Formula & Space group & Case & experimental value & Method & Result \\
\hline
V₂TiMoO₈ & #71 & P dopant on an O site (next to 1 Mo, 1 Ti and 1 V), 1 in 24 & - & DFT (r2SCAN) & length of lattice vector a 5.948 Å; b 6.426 Å; c-axis length 6.848 Å; avg. dopant–NN distance (3 neighbors) 2.255 Å; ΔV$_{atom}$/V$_{atom}$ 5.365 % \\
monoclinic Cd$_3$ZnS$_3$Te & Pm, monoclinic & - & - & hybrid DFT (HSE06) & length of lattice vector a 6.845 Å; b 4.223 Å; c-axis length 7.269 Å; D$_{calc}$ 4.951 g/cm^3; mean nearest-neighbor separation 2.488 Å; conventional unit-cell parameter β 90.54 deg \\
orthorhombic InGa$_3$N$_4$ & Pmm2, orthorhombic & P = 8 GPa & - & DFT (r2SCAN) & length of lattice vector a 3.217 Å; b 6.480 Å; c-axis length 4.564 Å; D$_{calc}$ 6.634 g/cm^3; mean nearest-neighbor separation 1.949 Å; shortest Ga–neighbor distance in the first coordination shell 1.919 Å \\
AgCuAlInTe4 & I-4 & - & - & DFT (r2SCAN) & length of lattice vector a 6.236 Å; c-axis length 12.53 Å; D$_{calc}$ 5.615 g/cm^3; mean nearest-neighbor separation 2.642 Å \\
Pt2CuZn & I4/mmm & - & - & DFT (r2SCAN) & length of lattice vector a 3.974 Å; c-axis length 6.987 Å; D$_{calc}$ 15.63 g/cm^3; mean nearest-neighbor separation 2.646 Å; min. internuclear distance 2.646 Å \\
monoclinic Rb$_2$YSbTe$_4$ & P2/m, monoclinic & - & - & DFT (r2SCAN) & length of lattice vector a 7.878 Å; b 4.520 Å; c-axis length 8.870 Å; D$_{calc}$ 4.903 g/cm^3; mean nearest-neighbor separation 3.246 Å; conventional unit-cell parameter β 107.0 deg \\
orthorhombic mercury(II) selenide & Pnma, orthorhombic & - & HgSe (tiemannite, F-43m): density 8.19 g/cm³ & r²SCAN+D3(BJ) & length of lattice vector a 8.408 Å; b 4.162 Å; c-axis length 6.320 Å; D$_{calc}$ 8.395 g/cm^3; mean nearest-neighbor separation 2.567 Å; shortest Se–neighbor distance in the first coordination shell 2.567 Å \\
tetragonal tetraberyllium boride & P4/nmm, tetragonal & - & a = 3.38, c = 7.06 Å (295 K) & r²SCANh & length of lattice vector a 3.342 Å; c-axis length 7.020 Å \\
A15 vanadium-gallium & - & - & a = 4.816 Å (A15) & DFT (LDA) & length of lattice vector a 4.672 Å \\
orthorhombic Cu$_3$SbS$_4$ & Pmn2$_1$, orthorhombic & Cr substituting for Sb ($\mathrm{Cr_{Sb}}$), substitution level 1/4 & - & DFT (r2SCAN) & length of lattice vector a 7.470 Å; b 6.489 Å; c-axis length 6.237 Å; avg. dopant–NN distance (4 neighbors) 2.236 Å; ΔV$_{atom}$/V$_{atom}$ -2.353 % \\
triclinic RuCoNi$_3$Ag$_3$ & P1, triclinic & - & - & DFT-PBEsol & length of lattice vector a 2.625 Å; b 4.840 Å; c-axis length 8.918 Å; D$_{calc}$ 10.40 g/cm^3; mean nearest-neighbor separation 2.484 Å; Co–neighbour distance averaged over the 12 closest atoms 2.545 Å \\
epsilon-dititanium nitride & P4$_2$/mnm, tetragonal & -3% strain applied along the [001] axis & unstrained Ti2N (P42/mnm): density 4.913 g/cm³ (X-ray density); unstrained Ti2N (rutile, P42/mnm): a = 4.945, c = 3.034 Å & DFT (r2SCAN) & length of lattice vector a 4.966 Å; c-axis length 2.932 Å; D$_{calc}$ 5.041 g/cm^3; mean nearest-neighbor separation 2.045 Å; shortest N–neighbor distance in the first coordination shell 2.045 Å; d$_{max}$ from N to its first coordination shell 2.085 Å \\
LaCuW2O8 & P-1 & P substituting for O (site 7 of 8), 1 in 16 & - & hybrid DFT (HSE06) & length of lattice vector a 7.149 Å; b 7.562 Å; c-axis length 7.660 Å; mean distance between the dopant and the closest atom 2.166 Å; ΔV$_{atom}$/V$_{atom}$ 3.866 % \\
orthorhombic Y$_2$ScInN$_4$ & Cmmm, orthorhombic & - & - & DFT (r2SCAN) & length of lattice vector a 6.701 Å; b 9.528 Å; c-axis length 3.373 Å; D$_{calc}$ 6.071 g/cm^3; mean nearest-neighbor separation 2.336 Å; shortest Y–neighbor distance in the first coordination shell 2.379 Å \\
orthorhombic InGaAl₂N₄ & Amm2, orthorhombic & - & - & DFT (r2SCAN) & length of lattice vector a 3.217 Å; b 6.462 Å; c-axis length 9.132 Å \\
monoclinic TeSe$_2$ & C2/m, monoclinic & -4.5% isotropic strain within the (100) plane & - & rev-vdW-DF2 & length of lattice vector a 10.34 Å; b 3.784 Å; c-axis length 4.898 Å; D$_{calc}$ 5.287 g/cm^3; mean nearest-neighbor separation 2.541 Å; shortest Se–neighbor distance in the first coordination shell 2.414 Å \\
rhombohedral potassium tantalum oxide & R-3, rhombohedral & - & KTaO3 (cubic perovskite, Pm-3m): density 7.012 g/cm³ & hybrid DFT (HSE06) & length of lattice vector a 5.437 Å; c-axis length 17.98 Å; D$_{calc}$ 5.803 g/cm^3; mean nearest-neighbor separation 2.077 Å; min. internuclear distance 1.934 Å \\
monoclinic Ni$_5$Cu$_6$ & C2/m, monoclinic & - & - & DFT (r2SCAN) & length of lattice vector a 12.71 Å; b 3.521 Å; c-axis length 5.585 Å; D$_{calc}$ 9.307 g/cm^3; mean nearest-neighbor separation 2.466 Å; conventional unit-cell parameter β 105.5 deg \\
rhombohedral Pd$_3$AuSn$_6$ & R-3m, rhombohedral & - & - & DFT (r2SCAN) & length of lattice vector a 4.419 Å; c-axis length 39.40 Å; D$_{calc}$ 9.184 g/cm^3; mean nearest-neighbor separation 2.765 Å \\
tetragonal Cr$_5$Ge$_3$ & I4/mcm, tetragonal & - & a = 9.41, c = 4.78 Å (tetragonal) & r²SCAN0 & length of lattice vector a 10.087 Å; c-axis length 5.004 Å \\
monoclinic Mo$_3$S$_3$Se$_2$Te & Cm, monoclinic & - & - & r²SCAN+D3(BJ) & length of lattice vector a 16.94 Å; b 3.275 Å; c-axis length 6.784 Å; D$_{calc}$ 6.154 g/cm^3; mean nearest-neighbor separation 2.460 Å; conventional unit-cell parameter β 106.2 deg \\
rhombohedral Y$_5$C & R-3m, rhombohedral & -1.2% strain applied along the [1-100] axis & - & DFT (r2SCAN) & length of lattice vector a 3.575 Å; c-axis length 45.48 Å; D$_{calc}$ 4.481 g/cm^3; mean nearest-neighbor separation 3.018 Å; shortest C–neighbor distance in the first coordination shell 2.462 Å; d$_{max}$ from C to its first coordination shell 2.480 Å \\
TiGeSi & Imm2 & - & - & DFT (r2SCAN) & length of lattice vector a 3.024 Å; b 3.474 Å; c-axis length 8.549 Å; D$_{calc}$ 5.493 g/cm^3; mean nearest-neighbor separation 2.694 Å \\
tetragonal Y$_2$MnSe$_4$ & I4$_1$/amd, tetragonal & Fe substituting for Mn ($\mathrm{Fe_{Mn}}$), substitution level 1/4 & - & DFT (r2SCAN) & length of lattice vector a 8.184 Å; c-axis length 11.52 Å; avg. dopant–NN distance (4 neighbors) 2.519 Å; ΔV$_{atom}$/V$_{atom}$ -0.648 % \\
titanium carbosilicide MAX phase & - & - & a = 3.065, c = 17.635 Å (diffraction) & r²SCAN+D3 & length of lattice vector a 3.051 Å; c-axis length 17.593 Å \\
trigonal Ta$_2$TiSi$_3$C$_6$ & P3m1, trigonal & +1% isotropic strain within the (11-20) plane & - & DFT (r2SCAN) & length of lattice vector a 3.229 Å; c-axis length 16.39 Å; D$_{calc}$ 6.403 g/cm^3; mean nearest-neighbor separation 1.964 Å; shortest Ti–neighbor distance in the first coordination shell 1.995 Å; d$_{max}$ from Ti to its first coordination shell 2.143 Å \\
NbPd2 & Immm & Mn substituting for Pd, 25% Mn & - & DFT-PBEsol & length of lattice vector a 2.739 Å; b 3.951 Å; c-axis length 8.376 Å; avg. dopant–NN distance (12 neighbors) 2.775 Å; ΔV$_{atom}$/V$_{atom}$ -0.987 % \\
AuCu3-type TmIn$_3$ & - & - & a = 4.561 Å (ordered Cu3Au type) & optB88-vdW & length of lattice vector a 4.610 Å \\
Hg2SnSiBi4 & I-4 & - & - & DFT (r2SCAN) & length of lattice vector a 6.690 Å; c-axis length 12.95 Å; D$_{calc}$ 7.931 g/cm^3; mean nearest-neighbor separation 2.789 Å; Hg–neighbour distance averaged over the 4 closest atoms 2.913 Å \\
Mg3In2Ge3N8 & P-4 & Na substituting for Mg (site 1 of 2), 1 in 6 & - & hybrid DFT (HSE06) & length of lattice vector a 4.754 Å; c-axis length 9.067 Å; avg. dopant–NN distance (4 neighbors) 2.294 Å; ΔV$_{atom}$/V$_{atom}$ 1.507 % \\
triclinic CF$_5$NS$_2$ & P-1, triclinic & -1% isotropic strain within the (100) plane & CF5NS2 (P-1): a = 4.851, b = 7.407, c = 7.946 Å (single crystal, low-temperature single-crystal X-ray diffraction, on the paper's own axes) & HSE06+D3 & length of lattice vector a 4.872 Å; b 7.252 Å; c-axis length 7.864 Å; D$_{calc}$ 2.228 g/cm^3; mean nearest-neighbor separation 1.492 Å; shortest C–neighbor distance in the first coordination shell 1.216 Å \\
tetragonal Mg$_5$Y & P4/mmm, tetragonal & - & - & DFT (r2SCAN) & length of lattice vector a 3.546 Å; c-axis length 11.51 Å; D$_{calc}$ 2.414 g/cm^3; mean nearest-neighbor separation 3.111 Å \\